r2SCAN run on Nb10Si6C (P-31m) (remark: without LO-TO splitting) finished: maximum zone-center phonon frequency (no LO-TO splitting) = 563 1/cm
r2SCAN run on GaPSSe3 (P1) (remark: without LO-TO splitting) finished: maximum zone-center phonon frequency (no LO-TO splitting) = 507 1/cm
r2SCAN run on BiPt3O8 (P63mc) (remark: without LO-TO splitting) finished: maximum zone-center phonon frequency (no LO-TO splitting) = 605 1/cm
r2SCAN run on Co6Al5Si (Cmmm) (remark: without LO-TO splitting) finished: maximum zone-center phonon frequency (no LO-TO splitting) = 437 1/cm
PET-OMat, harmonic, on a structure that the potential relaxed and DFT didn't run on scheelite-type CaMoO4 (I41/a) (remark: without LO-TO splitting) finished: maximum zone-center phonon frequency (no LO-TO splitting) = 811 1/cm [expt.: highest zone-centre phonon = 879 cm⁻¹ (spontaneous Raman)]
PBEsol run on TiPtAl (P63/mmc), -1.2% strain applied along the [11-20] axis (remark: without LO-TO splitting) finished: maximum zone-center phonon frequency (no LO-TO splitting) = 354 1/cm
PBEsol run on NbWMo4 (Cmmm) (remark: without LO-TO splitting) finished: maximum zone-center phonon frequency (no LO-TO splitting) = 271 1/cm
HISS run on Pt2Mo-type VNi2 (remark: without LO-TO splitting) finished: maximum zone-center phonon frequency (no LO-TO splitting) = 296 1/cm